First-principles data

Q: What does DFT (r2SCAN) give for antifluorite potassium oxide?
A: The wavenumber of the lowest-lying optical phonon at the Brillouin zone centre (negative if imaginary) is 160.4 cm-1.

Task: estimate the r2SCAN+U result for Li$_{3}$Co$_{2}$Fe$_{2}$O$_{8}$ (#12).
Answer: volumetric mass density 4.89 g cm⁻³ and energy above the convex hull of competing phases 116 meV atom⁻¹

Q: What does hybrid DFT (HSE06) give for Ga$_{4}$P$_{3}$HS (#31)?
A: The calculated minimum direct band gap is 2.53 eV.

Q: What does DFT (r2SCAN) give for MnRh$_{3}$N (#221)?
A: The volumetric mass density is 9.58 g cm⁻³, the energy above the convex hull of competing phases is 165 meV atom⁻¹, the cohesion energy is 4.94 eV/atom and the Fermi-level density of states is 0.60 per eV per atom.

Task: estimate the r2SCAN, harmonic result for PtO (P42/mmc).
Answer: r2SCAN upper-to-lower edge frequency ratio of the lowest phonon band gap (1 if no gap) 1.93, maximum phonon frequency (r2SCAN) 670 cm-1 and min. optical phonon freq. at Γ (DFT-r2SCAN, neg. if imag.) 136 cm-1

In experiments on unstrained ZnO (P63mc), the thermal conductivity is 0.6 W/(cm K), the thermal conductivity is 42 W/(m K) (in the basal plane, 295 K, time-domain thermoreflectance) and the thermal conductivity is 54 W/(m K) (single crystal, along c, 300 K).
Task: estimate the DFT (PBEsol) result for B3 zinc oxide (+1.5% biaxial strain in the (111) plane).
Answer: wavenumber of the lowest-lying optical phonon at the Brillouin zone centre (negative if imaginary) 369.8 cm-1, average lattice thermal conductivity at 300 K 52.53 W/(m·K), κ$_{lat}$ ⊥ c at 300 K 54.20 W/(m·K), c-axis lattice thermal conductivity at 300 K 49.18 W/(m·K) and average lattice thermal conductivity of the isotopically pure crystal at 300 K 58.19 W/(m·K)

Task: estimate the r2SCAN+rVV10 result for KCoBr3 (R-3c).
Answer: highest magnetic moment on any atom 2.51 μ_B, saturation magnetization 0.00 T and ferromagnetic stabilization energy relative to the lowest competing magnetic order -121 meV per magnetic atom

Q: What does PBE0 give for antifluorite lithium sulfide?
A: The calculated minimum direct band gap is 6.163 eV.

Q: What does r2SCAN+rVV10 give for BaGeP$_{2}$Se$_{6}$ (#4)?
A: The max. thickness-shear k² is 1.3 %, the maximum e$_{31}$,f is 0.19 C/m2 and the maximum energy harvesting figure of merit e$_{31}$,f²/ε is 0.4 GPa.

Task: estimate the r2SCAN+rVV10 result for brucite (MgH$_{2}$O$_{2}$).
Answer: calculated band-gap energy 5.28 eV

Q: What does PET-MAD-S 1.6 (machine-learned potential) give for ScAl$_{3}$N$_{4}$ (#156)?
A: The V/N is 11.4 Å3/atom.

Task: estimate the hybrid DFT (HSE06) result for Cu$_{3}$SbS$_{3}$ (#161).
Answer: net magnetic moment μ 0.00 Bohr magnetons per atom